When Bi4V2O11 (P-1) is calculated with DFT (r2SCAN), the bulk modulus divided by modulus of rigidity is 1.38, the longitudinal acoustic velocity is 3.77 km s⁻¹, the transverse acoustic velocity is 2.29 km s⁻¹, the average sound velocity is 2.53 km s⁻¹, the characteristic Debye temperature Θ is 308 K and the minimum lattice thermal conductivity κ_min is 0.78 W/(m·K).

We ran PET-OMAD-S (machine-learned potential) on scandium oxysulfide (Sc2O2S) (No. 164) (remark: without LO-TO splitting) and found that its highest optical phonon frequency at Γ is 497 cm⁻¹.

We ran DFT (r2SCAN) on RaNiO3 (No. 194) (temperature: 300) and found that its largest principal value of the r2SCAN BTE lattice thermal conductivity tensor at 300 K is 58.19 W/(m·K), its average lattice thermal conductivity κL at 300 K without isotope scattering (Boltzmann transport equation, r2SCAN) is 23.03 W/(m·K), its relative weight of four-phonon processes in the scattering of heat-conducting phonons at 300 K (r2SCAN Boltzmann transport) is 12.0 %, its thermal-conductivity-weighted median phonon mean free path at 300 K from r2SCAN BTE calculations is 41.0 nm, its a-axis lattice thermal conductivity at 300 K (r2SCAN, phonon BTE) is 3.14 W/(m·K) and its component of the lattice thermal conductivity tensor along b at 300 K (DFT-r2SCAN, BTE) is 3.14 W/(m·K).

When famatinite Cu3SbS4 (I-42m) (+2.4% biaxial strain in the (100) plane) is calculated with DFT (PBEsol) (remark: without LO-TO splitting), the highest optical phonon frequency at Γ is 298 cm⁻¹. Measurements on Cu3SbS4 (I-42m) find a highest zone-centre phonon of 344 cm⁻¹ (film, Raman).

When hole self-trapping in ordered AlSb0.25As0.75 (No. 215) is calculated with r2SCAN+rVV10 (remark: no self-trapped carrier was found), the energy gain upon self-trapping is 0.00 eV.

We ran DFT (r2SCAN) on Ti2TaMoC3 (No. 2) (P-1 configuration, 60% heteroatomic pairs) and found that its calculated density is 8.237 g/cm³, its mean nearest-neighbour (NN) spacing is 2.102 Å, its lattice parameter a is 5.327 Å, its b is 6.153 Å and its lattice constant c is 6.154 Å.

When CuPdSn2S6 (No. 8) is calculated with r2SCAN+rVV10, the calculated density is 4.327 g/cm³, the mean nearest-neighbour (NN) spacing is 2.363 Å, the lattice parameter a is 14.53 Å, the b is 3.583 Å, the lattice constant c is 9.151 Å and the conventional unit-cell parameter β is 104.9 °.

When AlPSe4 (No. 112) is calculated with DFT (r2SCAN) (remark: signs depend on the cell's orientation), the SHG coefficient d14 is 28.4 pm/V.

When SrLaCo2O5 (No. 123) is calculated with PBEsol+DMFT, the largest long-lived d-shell local moment in the paramagnetic state is 2.927 μB and the largest equal-time local magnetic moment of any d shell is 3.019 μB.

When Rb2PbZnF6 (No. 225) (5 GPa) is calculated with BLYP, the calculated lowest direct bandgap is 4.853 eV.

We ran DFT (r2SCAN) on La6CrSn2S14 (No. 1) and found that its hole effective mass mh* at 6° to the [101] axis is 24 m_0.

We ran r2SCAN+U+rVV10 on C4H12N2O6V2 (No. 14) and found that its ΔHf is -0.85 eV/atom.

When ordered Sn0.5Ge0.5 (No. 12) (2 GPa) is calculated with DFT (PBEsol), the minimum optical phonon frequency ω_min at the Γ point (imaginary modes negative) is 36.89 cm⁻¹.

We ran hybrid DFT (HSE06) on CaV2O5 (No. 59) and found that its calculated direct band gap is 3.34 eV.

We ran DFT (r2SCAN) on the 121Sb Mössbauer spectrum of SrAgSbS3 (P21/m) and found that its Sb Mössbauer shift δ (w.r.t. InSb) is -8.39 mm/s, its signed quadrupole coupling constant (QCC) of Sb is 5.29 mm/s, its Vzz(Sb) is -12.1 ×10²¹ V/m² and its EFG asymmetry parameter η at the Sb site is 0.03.

We ran r2SCAN+rVV10 shifted to the HSE06 gap on Na3PrI6 (No. 5) and found that its n (λ = 589 nm, E nearly ⊥ ab) is 2.00, its refractive index at 589 nm for light polarized at 9° to a is 2.00 and its refractive index at 589 nm for light polarized along b is 2.01.